## wurtzite-derived Mg2N3P, -1% strain applied along the [001] axis
SCAN+rVV10 results
average volume per atom: 10.6 Å^3/atom
measured: unstrained Mg2N3P (Cmc21): volume = 10.87 Å³/atom (diffraction)